{"compound": "KCeTiO4", "space_group": "P4/nmm", "method": "r2SCAN+U", "width of the fully spin-polarized energy window below the VBM [eV]": 2.86, "opposite-spin conduction band edge above the CBM [eV]": 0.02}
{"compound": "SrYF5", "space_group": "C2/c", "method": "r2SCAN meta-GGA", "calculated min. direct gap [eV]": 8.04}
{"compound": "ordered ZnI1.5Br0.5", "space_group": "Pmm2", "method": "r2SCAN+rVV10", "NN Zn–Br separation [Å]": 2.46, "NN Zn–I separation [Å]": 2.60}
{"compound": "Sr3Sc2Cu2O5Se2", "space_group": "I4/mmm", "experimental value": "band gap = 2.9 eV", "method": "PBE0", "calculated widest band gap in the vicinity of the Fermi level [eV]": 3.453, "calculated HOMO-LUMO energy gap ΔE_HL [eV]": 3.453}
{"compound": "stannite-type CuZn2GaS4", "system": "free carriers (electrons)", "method": "r2SCAN + SOC", "thermopower S with 1e+18 carriers/cm³ at 600 K [μV/K]": -375, "thermopower S with 1e+19 carriers/cm³ at 600 K [μV/K]": -189, "thermopower S with 1e+20 carriers/cm³ at 600 K [μV/K]": -61}
{"compound": "TiTaAl2", "space_group": "P4/mmm", "method": "r2SCAN meta-GGA", "calculated E_gap [eV]": 0.0}
{"compound": "BaSi6ON8", "space_group": "Imm2", "method": "GW (G₀W₀@r2SCAN)", "calculated min. direct gap [eV]": 6.52, "quasiparticle residue at the top of the valence band": 0.80, "spectral weight of the quasiparticle peak at the CBM": 0.84, "calculated electronic band gap E_g with SOC included [eV]": 6.43, "calculated lowest direct bandgap including spin-orbit interaction [eV]": 6.52}
{"compound": "sodium trioxovanadate(V) (NaVO3)", "space_group": "Cc", "experimental value": "NaVO3 (C2/c): band gap = 3.1 eV (powder, 295 K, diffuse reflectance)", "method": "HSE06 hybrid DFT", "calculated E_gap [eV]": 3.1}
{"compound": "Ca(001)/rock salt-type VC(001) interface", "method": "r2SCAN+rVV10", "work of interfacial separation per unit area [J m-2]": 1.83, "work of adhesion (capped at twice the metal surface energy) [J m-2]": 1.10, "contact angle [deg]": 0, "equilibrium interfacial distance d_0 [Å]": 2.30}
{"compound": "Na2HfBr6", "space_group": "P-31m", "method": "r2SCAN+rVV10", "mean atomic volume [Å³/atom]": 30}
{"compound": "ordered CsIn0.5Al0.5Te2", "space_group": "C2", "system": "Sb incorporated on the Te sublattice", "method": "the study of a defect (r2SCAN+rVV10, against HSE06's band edges)", "defect formation energy at mid-gap under the most favorable growth conditions [eV]": 0.96}
{"compound": "AgScP2Se6", "space_group": "P-31c", "system": "As incorporated on the Se sublattice, defect formation energy minimized over growth conditions", "method": "r2SCAN+rVV10 with HSE06 band edges", "remark": "further charges may be stable", "defect formation energy at mid-gap [eV]": 0.92}
{"compound": "Ra2AmReO6", "space_group": "Fm-3m", "method": "r2SCAN meta-GGA", "mean atomic volume [Å³/atom]": 16}
{"compound": "double perovskite Ca2FeSbO6", "method": "r2SCAN+U", "Ca root mean square displacement (1D RMSD) at 0 K [Å]": 0.048, "Fe root mean square displacement (1D RMSD) at 0 K [Å]": 0.038, "Sb root mean square displacement (1D RMSD) at 0 K [Å]": 0.028, "O root mean square displacement (1D RMSD) at 0 K [Å]": 0.056}
{"compound": "Ag3TaTe2Se2", "space_group": "Cmm2", "system": "calculated at 300 K", "method": "r2SCAN+rVV10", "median mean free path of heat-carrying phonons [nm]": 60, "median velocity of the phonons responsible for heat conduction [km/s]": 1.1, "median heat-carrier lifetime [ps]": 43}
{"compound": "ordered SrPt2Ge0.5Si1.5", "space_group": "P-4m2", "method": "r2SCAN meta-GGA", "average Sr Bader charge [e]": 1.41, "average Pt Bader charge [e]": -1.35, "average Ge Bader charge [e]": 0.36, "average Si Bader charge [e]": 0.74}